Calculated properties

| Formula | Symmetry | System | Functional | Remark | Computed bandgap energy [eV] | experimental value |
|---|---|---|---|---|---|---|
| monoclinic CaMgF4 | No. 14 | - | r²SCAN | - | 8.18 | - |
| cubic MgLa3N | No. 221 | with the lattice vectors of MgY3N | TPSS | - | 0.00 | - |
| hexagonal MgFe2(10-10) slab | No. 194 | film 12.4 angstroms in thickness | HSE | - | 0.00 | - |
| trigonal GaAl5PAs5 | No. 156 | -1.2% equibiaxial strain in (0001) | GW (G0W0@r2SCAN) | - | 2.11 | - |
| Hf4Mn | Ibam | +1% biaxial strain in the (001) plane | r²SCAN | - | 0.00 | - |
| orthorhombic La2CuIn3 | No. 25 | - | r²SCAN | - | 0.00 | - |
| monoclinic tungsten diphosphide | No. 12 | [100] axis strained uniaxially by -1.5% | SG4 | - | 0.00 | unstrained WP2 (Cmc21): band gap 0 eV (a metal, no gap) |
| tetragonal Al5N4As | No. 119 | - | r2SCAN-L | - | 0.00 | - |
| monoclinic ScSnSbTe4 | No. 8 | - | LAK | - | 0.40 | - |
| orthorhombic RbGdHgSe3 | No. 63 | - | HSE | - | 2.24 | - |
| tetragonal Cd2TeSe | No. 115 | - | HSEsol | - | 1.26 | - |
| triclinic Rb10MoAs14O2S2I2 | No. 1 | - | DD-r2SCANH with spin-orbit coupling | - | 1.74 | - |
| tetragonal Ce2AgO2Se2 | No. 115 | - | r²SCAN | - | 0.00 | - |
| full-Heusler MnCo2Ge | - | 7.5 GPa | GGA-PBEsol | - | 0.00 | MnCo2Ge (L21 Heusler, Fm-3m) at ambient pressure: band gap 0 eV (metallic, no gap) |
| trigonal Tl3Zn2NiF9 | No. 164 | - | HSE | - | 4.72 | - |
| tetragonal HfZrN2O | No. 107 | [110] axis strained uniaxially by +1% | GGA-PBEsol | - | 1.62 | - |
| AcBr3 | P63/m | - | HSE | - | 5.17 | - |
| monoclinic Li2In2SiS6 | No. 9 | - | RPBE | - | 2.22 | optical gap 3.61 eV (at an unstated temperature) |
| tetragonal CdGa2SnAs4 | No. 121 | - | TPSSh | - | 0.42 | - |
| Li2MgO2 | Pmma | - | HSE | - | 5.80 | - |
| antifluorite sodium telluride | - | after r2SCAN+rVV10 structural relaxation | an optimally tuned hybrid with spin-orbit coupling | - | 3.95 | - |
| tetragonal Pb2EuAtF5 | No. 129 | - | HSE | - | 1.51 | - |
| K2SrF4 | Pbam | - | HSE | - | 8.09 | - |
| triclinic C15H9ClO2 | No. 2 | - | r2SCAN+rVV10 | - | 2.59 | - |
| monoclinic K3ErY2Se6 | No. 12 | - | HSE | 4f levels left out | 2.76 | - |
| rhombohedral K3Au3As2 | No. 166 | - | HSE | - | 1.39 | - |
| orthorhombic SrY2Se3 | No. 71 | - | HSE | - | 0.00 | - |
| tetragonal Ni6PdPt | No. 123 | - | r²SCAN | - | 0.00 | - |
| Ga2Al3N5 | Imm2 | at 20 GPa | mBJ | - | 4.71 | Al0.6Ga0.4N (alloy, wurtzite, P63mc): band gap 4.72 eV (film, 295 K, optical transmission) |
| CaAg2HfO4 | P2/c | - | r²SCAN | - | 2.41 | - |
| cubic NaPd3O4 | No. 223 | - | HSE | - | 0.00 | - |
| monoclinic C4H12AgCsN2O8S4 | No. 15 | - | r2SCAN+rVV10 | - | 4.71 | - |